Simulation summary

Crystal, Space group, Case, measured, Functional, Result
CaLaCuAl7, P4mm, "(100) surface, ending in CaAl4 over LaCuAl3", -, r²SCAN, work function 3.91 eV
La₆SbAs₃P₂, "C2/m, No. 12", -, -, r2SCAN+rVV10, permittivity at 633 nm (ε1) 7.9; permittivity at 633 nm (ε2) 8.3
Ag₄Bi₃GeTe₈, "R-3m, No. 166", -, -, r2SCAN+rVV10, absorption of a small sphere in water (400 to 700 nm) 6.0 μm²/μm³; absorption of a small sphere in water (700 to 1350 nm) 0.85 μm²/μm³
CdZn₅S₄Se₂, "P3m1, No. 156", -, -, PET-MAD-S 1.6 (machine-learned potential), lowest optical phonon at the zone centre (negative if imaginary) 28.16 cm⁻¹
m-lithium zirconium oxide, -, -, "static permittivity = 14.1 (powder, microwave dielectric measurement)", r²SCAN, static dielectric constant 31.4
La₄CuGa, "P2₁/m, No. 11", -, -, r²SCAN, quadrupole coupling size (Ga) 8.86 MHz; highest NQR line (Ga) 4.80 MHz
CaZn₂(PO₄)₂ (calcium zinc phosphate), "P-1, No. 2", -, -, r²SCAN, elastic constant (C45) -3.5 GPa; elastic constant (C46) -1.8 GPa; elastic constant (C56) -10.7 GPa
Pm-3m NiAl(110) on I4/mmm Sr2TiO4(001), -, -, -, r2SCAN+rVV10, shortest distance across 1.86 Å; interface dipole 3.35 eV
Sr₄ScIn₅, "P4/mmm, No. 123", -, -, r²SCAN, interband ε2 (3 eV) 7.5; interband ε2 (5 eV) 4.6
Ag₃Ga₄, "C2/m, No. 12", -, -, r²SCAN, colour CIELAB (L*) 90; colour CIELAB (a*) -1; colour CIELAB (b*) -1; colour CIELAB (C*) 1
TiCoCuIn, "F-43m, No. 216", -, -, r²SCAN, volume 14.2 Å³ per atom
SrIn₂O₄ (strontium indium oxide), "Pnma, No. 62", ε_biax = +0.8% in the (001) plane, "unstrained SrIn2O4 (tunnel structure, Pnma): band gap = 3.6 eV", HSE, calculated band gap 3.39 eV
Mg₄In₅Sn₂, "P2/m, No. 10", -, -, r²SCAN, bulk modulus 45 GPa
YReB₄, "Pbam, No. 55", -, -, r²SCAN, reflectance (450 nm) 42 %; reflectance (550 nm) 44 %; reflectance (633 nm) 44 %; reflectance (650 nm) 44 %
NiScInTe3, Cmcm, -, -, r2SCAN+rVV10, field gradient Vzz (Ni) 3.49 ×10²¹ V/m²; field gradient's asymmetry (Ni) 0.31; quadrupole coupling size (Ni) 13.7 MHz; highest NQR line (Ni) 6.95 MHz; field gradient Vzz (Sc) -1.01 ×10²¹ V/m²; field gradient's asymmetry (Sc) 0.07
Fm-3m Al(111) grown on P-3m1 CaCd₂P₂(0001), -, -, -, r2SCAN+rVV10, shortest distance across 2.46 Å; interface dipole 0.113 eV